Calculated properties

We ran DFT-r2SCAN on GePd8Sb2 [Immm] and found that its formation enthalpy is -0.40 eV/atom. We ran DFT-r2SCAN on Pt4Tm3 [R-3] and found that its formation enthalpy is -1.39 eV/atom. When Cs3ScBi2 [Ibam] is calculated with r2SCAN+rVV10, the formation enthalpy is -0.68 eV/atom. When Mo2SeTe3 [P3m1] is calculated with HSE06+D3, the formation enthalpy is -0.43 eV/atom. We ran r2SCAN+rVV10 on Te3ZnZr [P21/m] and found that its formation enthalpy is -0.78 eV/atom. We ran r2SCAN+U+rVV10 on BrCl4KV [C2/m] and found that its formation enthalpy is -1.44 eV/atom. When Ba2FeLuO6 [Fm-3m] is calculated with r2SCAN+U, the formation enthalpy is -2.72 eV/atom. When Cd2HgS3 [I4/mmm] is calculated with SevenNet-l3i5 (machine-learned potential), the formation enthalpy is -0.33 eV/atom. When BMn6Si2 [P-62m] is calculated with DFT-r2SCAN, the formation enthalpy is -0.32 eV/atom. We ran DFT-HSE06 on Cs2PdTe2 [Immm] and found that its formation enthalpy is -0.99 eV/atom. When Al3CuLu2 [P3m1] is calculated with rev-vdW-DF2, the formation enthalpy is -0.43 eV/atom. We ran DFT (LDA) on Pb2SnZnS4 [Pm] (remark: doubtful: it includes the strain energy of another functional's geometry) and found that its formation enthalpy is -0.50 eV/atom. When BrCl6Mg2Rb3 [I4/mmm] is calculated with r2SCAN+rVV10, the formation enthalpy is -2.24 eV/atom. When double perovskite Ba2CoO6Re is calculated with r2SCAN+U, the formation enthalpy is -2.43 eV/atom. When AgCuLa2 [Amm2] is calculated with DFT (LDA), the formation enthalpy is -0.14 eV/atom. When FH4K5 [Immm] is calculated with r2SCAN+rVV10, the formation enthalpy is -0.83 eV/atom. When Sr2AgAuO4 [C2/m] is calculated with DFT-PBEsol, the formation enthalpy is -1.54 eV/atom. We ran HSE06+D3(BJ) on Br7IMg2V2 [Cm] (remark: not the ground state) and found that its formation enthalpy is -1.71 eV/atom. When AsCsMg4P2 [P4/mmm] is calculated with DFT-r2SCAN, the formation enthalpy is -0.81 eV/atom. When F9Hg2MgTl3 [P-3m1] is calculated with DFT-r2SCAN, the formation enthalpy is -2.17 eV/atom. When Ga2RuY2 [C2/m] is calculated with DFT-r2SCAN, the formation enthalpy is -0.66 eV/atom. When HfNi2Te3 [P21/m] is calculated with r2SCAN+rVV10, the formation enthalpy is -0.55 eV/atom. When Al2CdI8Zn [P1] is calculated with DFT (LDA), the formation enthalpy is -1.05 eV/atom. When Lu6PtI10 [P-1] is calculated with r2SCAN+rVV10, the formation enthalpy is -1.39 eV/atom. We ran r2SCAN+U on Al2B2O7V [R32] and found that its formation enthalpy is -2.83 eV/atom. In experiments on ZrTiO4 (alloy, Pbcn), the formation enthalpy is -2024 kJ/mol (298.15 K, oxide-melt solution calorimetry). When ZrTiO4 [P21212] is calculated with DFT-r2SCAN, the formation enthalpy is -3.48 eV/atom. When RhAl3 [P63/mmc] is calculated with DFT-r2SCAN, the formation enthalpy is -0.69 eV/atom. When Ba3NiSr [Pm-3m] is calculated with DFT-r2SCAN, the formation enthalpy is 0.05 eV/atom. When KMnO5P [Pna21] is calculated with r2SCAN+U, the formation enthalpy is -2.30 eV/atom. We ran DFT-r2SCAN on SnV4O12 [C2/c] and found that its formation enthalpy is -2.33 eV/atom. We ran r2SCAN+SOC on Cu4ScSn [F-43m] and found that its formation enthalpy is -0.21 eV/atom. We ran DFT-HSE06 on InPdSn [P63mc] (remark: doubtful: it includes the strain energy of another functional's geometry) and found that its formation enthalpy is -0.40 eV/atom.